First-principles data

According to HSE06, RaSi4O9 (P-6c2) has a calculated least direct gap of 6.21 eV, a calculated band gap with spin-orbit coupling of 6.07 eV and a calculated least direct gap with spin-orbit coupling of 6.21 eV.
According to HSE06, Ba2CrMoO6 (I4/mmm) has a calculated least direct gap of 1.22 eV.
According to HSE06, Zr2RhIrBi2 (Pm) has a calculated least direct gap of 1.27 eV, a calculated band gap with spin-orbit coupling of 1.18 eV and a calculated least direct gap with spin-orbit coupling of 1.18 eV.
According to r²SCAN+U, Mn3O4 (C2/m) has a calculated least direct gap of 1.11 eV.
According to HSE06, U2CmO6 (Cc) has a calculated least direct gap of 1.70 eV.
At the GW (G₀W₀@r²SCAN) level, keatite (SiO2) (P43212) shows a calculated least direct gap of 9.60 eV, a quasiparticle weight at valence top of 0.82 and a quasiparticle weight at conduction bottom of 0.88. In the lab, SiO2 (P42/mnm) shows an optical gap of 8.75 eV (single crystal, 290 K, optical absorption threshold).
According to HSE06, BaIn2P2 (P2/m) has a calculated least direct gap of 1.19 eV and a calculated band gap with spin-orbit coupling of 1.19 eV.
According to HSE06, La2MoO6 (P21/c) has a calculated least direct gap of 3.39 eV and a calculated band gap with spin-orbit coupling of 3.34 eV. In the lab, La2MoO6 (I-42m) shows a band gap of 3.65 eV (powder, absorption edge from reflection spectrum).
At the r²SCAN+rVV10 level, C7H7MgNO6 (C2/c) shows a calculated least direct gap of 3.86 eV.
According to HSE06, RbAuAl2Te4 (P-1) has a calculated least direct gap of 2.61 eV.
At the GW (G₀W₀@r²SCAN) level, Nb3SBr7 (P3m1) shows a calculated least direct gap of 1.64 eV, a quasiparticle weight at valence top of 0.73, a quasiparticle weight at conduction bottom of 0.72, a calculated band gap with spin-orbit coupling of 1.64 eV and a calculated least direct gap with spin-orbit coupling of 1.64 eV.
According to HSE06, Ca2AsI (R-3m) has a calculated least direct gap of 2.56 eV, a calculated band gap with spin-orbit coupling of 2.08 eV and a calculated least direct gap with spin-orbit coupling of 2.53 eV.
According to r2SCAN, NiPd3S4 (P42/m) has a calculated least direct gap of 0.44 eV.
At the HSE06 level, Li2AgI3 (Cc) shows a calculated least direct gap of 4.13 eV, a calculated band gap with spin-orbit coupling of 3.86 eV and a calculated least direct gap with spin-orbit coupling of 3.86 eV.
At the HSE06 level, Cu2PuBr6 (P21/c) shows a calculated least direct gap of 1.31 eV.
According to HSE06, BiIn2GaS6 (P21/m) has a calculated least direct gap of 2.76 eV, a calculated band gap with spin-orbit coupling of 2.34 eV and a calculated least direct gap with spin-orbit coupling of 2.41 eV.